Simulation summary

Compound; Symmetry; Method; Normalized volume derivative of the magnetic moment, (V/M)(dM/dV); Bulk modulus [GPa]; measured
orthorhombic Al4 Fe1 Sc1; Pmma, No. 51; r2SCAN; 5.12; 97.9; -
triclinic Cr1 Mn8 Sc3; P1, No. 1; r2SCAN; 0.85; 62.0; -
monoclinic Al2 Fe8 Si1; C2/m, No. 12; r2SCAN; 0.81; 149; -
hexagonal Rh1 Sn2 Y6; P-62m, No. 189; r2SCAN; -0.23; 63.4; -
tetragonal Au1 Ba5; P4/mmm, No. 123; r2SCAN; 0.00; 12.4; -
Nb2Cu3Zn; P63/mmc; r2SCAN; 0.71; 172; -
Hf3NbZn8; R3m; r2SCAN; 0.86; 129; -
cubic C1 Sb2 Sc6; Fm-3m, No. 225; r2SCAN; 0.44; 83.0; -
cubic Ce1 Ru4 Sb12; Im-3, No. 204; r2SCAN; 0.12; 103; bulk modulus = 96.6 GPa (filled skutterudite, single crystal, 4.2 K, ultrasonic phase comparison)
tetragonal Hf1 Si1 V1; I4/mmm, No. 139; r2SCAN; 12.1; 152; -
YCo4Al; P-6m2; r2SCAN; 0.88; 135; -
TiVS2; Pmma; r2SCAN; 0.96; 91.3; -
cubic Co1 Mn1 Ru1 Sn1; F-43m, No. 216; r2SCAN; 0.71; 167; -
cubic Ni4 Pt1 Sc1; F-43m, No. 216; r2SCAN; 1.31; 193; -
tetragonal Ba2 S4 Ta1; I4/mmm, No. 139; r2SCAN+rVV10; 1.27; 70.8; -
cubic Ag3 F8 Hf1; Pm-3m, No. 221; r2SCAN; 0.06; 92.7; -